{"compound": "CrNbO5", "space_group": "P-1", "method": "r2SCAN+U+rVV10", "D_calc [g/cm^3]": 4.97, "signed distance to the hull of all other phases (positive above) [meV per atom]": 106}
{"compound": "Rb₂Mn₃Br₈", "space_group": "R-3m, #166", "method": "r2SCAN+U+rVV10", "m*_DOS (electrons) [mₑ]": 0.22, "effective conduction band density of states (300 K) [per cm³]": 2.6e+18, "CB1–CB2 separation within the CBM spin channel [eV]": 1.15, "spin splitting between the conduction band edges [eV]": 0.27, "hole effective mass mp* [mₑ]": 2.8, "valence-band density-of-states effective mass [mₑ]": 2.3}
{"compound": "Rb3Tl3ZnF8", "space_group": "R-3m", "method": "DFT (r2SCAN)", "conduction-band effective mass [mₑ]": 2.00}
{"compound": "CdFeSnO₄", "space_group": "Imma, #74", "method": "r2SCAN+U", "magnetization M [Bohr magnetons per atom]": 0.00}
{"compound": "MnTi3O8", "space_group": "P63mc", "method": "r2SCAN+U", "hole effective mass in the ab plane [mₑ]": 6.7, "hole effective mass along the c axis [mₑ]": 3.5}
{"compound": "Ba₂IrN", "space_group": "P4/mmm, #123", "method": "r2SCAN+rVV10", "number of electrons per f.u. not assigned to any atom": 0.05}
{"compound": "ludwigite-type Ni₅SnO₄(BO₃)₂", "space_group": "Pnma, #62", "method": "r2SCAN+U", "site magnetic moment (max.) [μ_B]": 1.70, "volume magnetization μ0M [T]": 0.00, "E(lowest non-FM order) − E(FM) [meV per magnetic atom]": -16}
{"compound": "Li₃AlGeO₅", "space_group": "Pna2₁, #33", "method": "DFT (r2SCAN)", "electronic contribution to the dielectric constant": 2.77, "ionic part of the relative permittivity": 3.37, "refr. index": 1.66, "birefringence magnitude": 0.023, "reflectance in the transparent region below the gap": 0.062, "electronic polarizability [Å³ per formula unit]": 9.14}
{"compound": "ordered CdSe₀.₇₅Te₀.₂₅", "space_group": "Pmmm, #47", "method": "DFT-PBEsol", "calculated bandgap [eV]": 0.00}
{"compound": "RbTbS₂", "space_group": "R-3m, #166", "method": "r2SCAN+rVV10", "atomic volume [A^3/atom]": 27.1, "expt.": "volume 27.48 Å³/atom (293 K, diffraction)"}
{"compound": "wurtzstannite CZTS", "method": "M06-HF", "calculated bandgap [eV]": 7.25}
{"compound": "LuCr₂Si₂", "space_group": "I4/mmm, #139", "method": "DFT (r2SCAN)", "magnetization M [Bohr magnetons per atom]": 0.00}
{"compound": "SrPdCuZn", "space_group": "R3m", "method": "DFT (r2SCAN)", "ωp [eV]": 5.44, "√⟨v_F²⟩ [×10⁵ m/s]": 7.79, "product of electrical resistivity ρ and carrier mean free path λ [×10⁻¹⁶ Ω m²]": 13.9, "lowest Drude plasma frequency [eV]": 3.07, "maximum plasma frequency [eV]": 6.29, "figure of merit ρλ along the optimal transport axis [×10⁻¹⁶ Ω m²]": 10.9}
{"compound": "Al₆AsP₂Sb₃", "space_group": "C2/m, #12", "method": "DFT (r2SCAN)", "D_calc [g/cm^3]": 4.605, "mean nearest-neighbour distance [angstrom]": 2.623, "cell length a [angstrom]": 6.478, "cell length b [angstrom]": 11.22, "c lattice constant [angstrom]": 6.931, "β (conventional cell) [°]": 108.0}
{"compound": "ZrNiBi", "space_group": "F-43m", "method": "DFT (r2SCAN)", "unscreened Drude plasma energy [eV]": 4.22, "lowest bulk plasmon energy [eV]": 16.23, "percentage of solar radiation absorbed by an opaque slab [%]": 55, "visible light transmission (VLT) through a 10 nm film [%]": 24, "mean imaginary part of the interband dielectric function from 800 to 2500 nm": 7.0}
{"compound": "Sc₃N₂", "space_group": "P-3m1, #164", "system": "ε_biax = +0.5% in the (0001) plane", "method": "PET-OMat-S (machine-learned potential)", "frequency of the lowest Γ-point optical mode (negative values denote imaginary frequencies) [cm-1]": 141.6}
{"compound": "RuNi₃Ge₂", "space_group": "P4mm, #99", "method": "PET-OMat-S (machine-learned potential)", "remark": "without LO-TO splitting", "maximum zone-center phonon frequency (no LO-TO splitting) [cm-1]": 304}
{"compound": "Ta₂CrB₆", "space_group": "P6/mmm, #191", "system": "boron-site phosphorus (site 1 of 2), 1 in every 24 substituted", "method": "BEEF-vdW", "average DOS within approximately ±0.4 eV of the Fermi level [states/eV per atom]": 0.392, "spin polarisation near the Fermi level [%]": 19.38, "net spin magnetisation per cell [μ_B]": 8.291, "highest spin magnetic moment among all atomic sites [μ_B]": 2.111}
{"compound": "Li₃Tl", "space_group": "Fm-3m, #225", "method": "DFT (r2SCAN)", "E_form [eV atom⁻¹]": -0.26}
{"compound": "Tl₂CdPbBr₆", "space_group": "R3, #146", "method": "DFT-PBEsol", "frequency of the lowest Γ-point optical mode (negative values denote imaginary frequencies) [cm-1]": 29.96, "average high-frequency dielectric constant": 4.964, "long-wavelength refractive index n∞ averaged over polarisation directions": 2.228, "birefringence Δn (ne − no)": -0.050}
{"compound": "alpha-cristobalite silica", "system": "p-type transport", "method": "HSE06+SOC", "highest power factor normalised by the relaxation time at 300 K [×10¹⁰ W/(m K² s)]": 13, "highest power factor normalised by the relaxation time at 600 K [×10¹⁰ W/(m K² s)]": 34, "highest power factor normalised by the relaxation time at 900 K [×10¹⁰ W/(m K² s)]": 44}
{"compound": "BeCu₂Br₄", "space_group": "I-42m, #121", "system": "bromine-site tellurium, 1 in every 20 substituted", "method": "DFT-PBEsol", "energy of substitution [eV]": 1.86}
{"compound": "SrOs2O6", "space_group": "P-31m", "method": "DFT (r2SCAN)", "incompressibility [GPa]": 105}
{"compound": "AlB₂As₂Sb", "space_group": "P3m1, #156", "method": "LMBJ", "calculated bandgap [eV]": 0.82}